Simulation summary

Zr2MoGa2 (space group P4/mbm) was studied in r2SCAN, where its unscreened plasma energy of free electrons equals 4.00 eV, its least unscreened plasma energy over polarisations equals 3.58 eV, its lowest plasmon equals 17.57 eV, its sunlight absorbed by an opaque piece equals 47 %, its daylight through a 10 nm film equals 23 % and its width of hyperbolic range equals 0.00 eV.

Within r2SCAN, GePo$_2$O$_6$ (space group No. 14) is found to have a lattice thermal conductivity along a at 300 K by the Boltzmann equation in r2SCAN of 7.18 W/(m K), a lattice thermal conductivity along b at 300 K by the Boltzmann equation in r2SCAN of 2.87 W/(m K), a lattice thermal conductivity along c at 300 K by the Boltzmann equation in r2SCAN of 3.98 W/(m K), a free path beyond which half of the heat is carried at 300 K by the Boltzmann equation in r2SCAN of 33.2 nm, a mean lattice thermal conductivity with one isotope of each element at 300 K by the Boltzmann equation in r2SCAN of 4.55 W/(m K) and a share of the heat-carrying phonons' scattering that is by four-phonon collisions at 300 K by the Boltzmann equation in r2SCAN of 6.1 %.

Within r2SCAN+rVV10, C2H5CuO4P (space group P21/c) is found to have an exfoliation energy of 13.2 meV/Å², an exfoliation energy of 14 meV/atom, a layer ionisation energy of 5.74 eV and a layer electron affinity of 3.84 eV.

Within r2SCAN, Sc$_5$As$_2$Se (space group No. 62) is found to have a nearest neighbours (Sc–Se) of 2.61 Å and a nearest neighbours (Sc–As) of 2.79 Å.

B$_2$AsP (space group No. 115) (4 + 4 superlattice) was studied in LDA, where its hole mass (harmonic mean over directions) equals 0.277 m_e and its median energy of the optical transitions equals 5.834 eV.

Within r2SCAN, SrThNb$_2$O$_8$ (strontium thorium niobium oxide) (space group No. 82) is found to have an energy above hull of 20 meV/atom, a cohesive energy of 6.99 eV/atom, a density of 6.33 g/cm³ and a formation energy with spin-orbit coupling of -3.377 eV/atom.

Within r2SCAN, Fe5GaP (space group P4/mmm) is found to have a largest spin moment within a sphere of 2.61 μB.

In the lab, unstrained ZnAl2Se4 (I-4) shows a volume of 23.58 Å³/atom (diffraction). ZnAl2Se4 (space group I-42m) (+1% biaxial strain in the (110) plane) was studied in r2SCAN, where its volume equals 24.4 Å³/atom.

I$_{\mathrm{Te}}$ (site 1 of 2) in mitrofanovite Pt$_3$Te$_4$ (space group No. 166) (1 in 16) was studied in HSE06, where its density of states within about 0.4 eV of the Fermi level equals 0.280 states/eV per atom.

Within r2SCAN, La$_3$BiSe$_2$ (lanthanum bismuth selenide) (space group No. 164) (at 1.5 GPa) is found to have a density of states within about 0.2 eV of the Fermi level of 0.467 states/eV per atom.

intermetallic Mg$_8$Pd$_2$Sn (space group No. 12) was studied in r2SCAN, where its mean Bader charge (Mg) equals 1.36 e, its mean Bader charge (Pd) equals -3.99 e and its mean Bader charge (Sn) equals -2.88 e.

Within r2SCAN, intermetallic LaYPd$_4$ (space group No. 216) is found to have a volume of 19.4 Å³/atom.